Calculations on TlPb2YCl8 (P2/m) with r2SCAN yield a r2SCAN gap without the coupling of 3.51 eV.
Calculations on triclinic VCsPS$_5$ (P-1) with r²SCAN+rVV10 yield an elastic constant (C11) of 75.2 GPa, an elastic constant (C12) of 4.5 GPa, an elastic constant (C13) of 7.1 GPa, an elastic constant (C22) of 16.0 GPa, an elastic constant (C23) of 6.5 GPa and an elastic constant (C33) of 32.3 GPa.
With HSE06, we obtain for tetragonal GaNi$_2$Mn (P4/mmm) (at the lattice parameters of MnIr$_2$Ga) a density of states within about 0.2 eV of the Fermi level of 0.125 states/eV per atom, a spin polarisation near the Fermi level of 73.07 % and a largest spin moment on one atom of 4.251 μB. In experiments on unstrained GaNi2Mn (phase not stated), the ordered moment is 2.8 μB (for Mn, 100 K, polarised neutron diffraction).
With r²SCAN+rVV10, we obtain for hexagonal RhLa$_2$As$_2$ (P6$_3$/mmc) an interband ε2 (3 eV) of 8.3 and an interband ε2 (5 eV) of 7.6.
With PBEsol, we obtain for orthorhombic Ga$_2$In$_2$YSb$_5$ (Immm) a formation energy of -0.1 eV per atom.
With r²SCAN+rVV10, we obtain for CdZnTe$_2$(001) [zincblende (100)] on a BaHfN$_2$(001) substrate a work of separation of 0.91 J/m², a shortest distance across of 1.91 Å and an interface dipole of 2.72 eV.
Calculations on triclinic VIn$_2$ZnO$_6$ (P1) with r²SCAN+U yield an energy above hull of 57 meV/atom and a density of 6.38 g/cm³.
With r2SCAN, we obtain for La2YCuO5 (P21/m) a formation energy of -3.2 eV per atom.
With r2SCAN, we obtain for tetragonal Mn$_2$Rb$_3$Br$_7$(101) (I4/mmm) a surface energy of 0.2 J/m².
With r²SCAN shifted to the HSE06 gap, we obtain for orthorhombic MnCaSrS$_3$ (Cmcm) a refractive index at 589 nm (along a) of 2.32, a refractive index at 589 nm (along b) of 2.24 and a refractive index at 589 nm (along c) of 2.28.
With PET-OMat-S (machine-learned potential), we obtain for tetragonal AgSc$_2$Cd (P4/mmm) a formation energy of -0.3 eV per atom.
Calculations on R-3m PdCoO2(01-15) on I4/mmm Ba4As2O(001) with r²SCAN+rVV10 (remark: this method failed a lab check: work of separation) yield a work of separation of 2.25 J/m².
With r2SCAN, we obtain for orthorhombic Sn$_5$STe$_4$ (Imm2) a density of 5.979 g/cm³, a mean distance to the nearest neighbour of 2.970 Å, a lattice constant a of 4.404 Å, a lattice constant b of 31.30 Å, a lattice constant c of 4.577 Å and a mean distance from the Sn site to its first shell of neighbours of 3.136 Å.
With HSE06 + spin-orbit coupling, we obtain for holes in AgZn2InTe4 (I-42m) a Seebeck coefficient at 900 K (doping 1e+18 per cm³) of 610 μV/K, a Seebeck coefficient at 900 K (doping 1e+19 per cm³) of 413 μV/K, a Seebeck coefficient at 900 K (doping 1e+20 per cm³) of 226 μV/K and a Seebeck coefficient at 900 K (doping 1e+21 per cm³) of 87 μV/K.
With r2SCAN, we obtain for CuNd3GeS7 (P6_3) (remark: signs depend on the cell's orientation) a piezoelectric stress coefficient (e14) of -0.06 C/m², a piezoelectric stress coefficient (e15) of -0.22 C/m², a piezoelectric stress coefficient (e31) of -0.42 C/m² and a piezoelectric stress coefficient (e33) of 1.01 C/m².
With r2SCAN, we obtain for orthorhombic Au$_5$CuPd (Cmmm) a states at the Fermi level per eV per atom of its element (Pd 4d) of 0.38, a states at the Fermi level per eV per atom of its element (Cu 3d) of 0.074 and a states at the Fermi level per eV per atom of its element (Au 5d) of 0.10.
Calculations on monoclinic Ca$_6$Si$_2$NH (P2$_1$/c) with r²SCAN shifted to the HSE06 gap yield a calculated onset above band gap of 0.04 eV, an onset of direct absorption at 10 per μm of 1.67 eV, a direct absorption at 589 nm of 24 per μm and an efficiency of an ideal solar cell 0.5 μm thick by direct absorption of 32.5 %.
Calculations on Si on Ga's site in Cu2InGaTe2Se2 (C2) (in the growth that favours it most) with r²SCAN+rVV10 with HSE06 band edges yield a formation energy with Fermi level in mid gap of 0.63 eV.
With PBEsol, we obtain for cubic Ir$_7$Ti (Fm-3m) a Poisson's ratio (Hill average) of 0.233, a longitudinal speed of sound in a polycrystal of 5.699 km/s, a transverse speed of sound in a polycrystal of 3.364 km/s and an elastic Debye temperature of 459.8 K.
Calculations on ScPd6Ga (Cmmm) with r2SCAN yield an elastic constant (C11) of 182 GPa, an elastic constant (C12) of 157 GPa, an elastic constant (C13) of 172 GPa, an elastic constant (C22) of 194 GPa, an elastic constant (C23) of 127 GPa and an elastic constant (C33) of 199 GPa.
With r2SCAN, we obtain for tetragonal Ga$_3$ZnIr$_4$Y$_2$ (P-4m2) a mean Bader basin volume (Y) of 15.2 Å³, a mean Bader basin volume (Ir) of 23.8 Å³, a mean Bader basin volume (Zn) of 13.2 Å³ and a mean Bader basin volume (Ga) of 13.1 Å³.
Calculations on cubic diamond (carbon) with AM05 yield a volume of 6 Å³ per atom. Experimentally, it has a volume of 5.67 Å³/atom (diffraction).
Calculations on hexagonal Zn$_2$Ca$_2$SiGe(11-20) (P-6m2) (film thickness 6.3 Å) with HSE06 yield a calculated band gap of 0.0 eV.
Calculations on Rb2PtF8 (C2/m) with r2SCAN yield a mean Bader charge (Rb) of 0.94 e, a mean Bader charge (Pt) of 2.33 e and a mean Bader charge (F) of -0.53 e.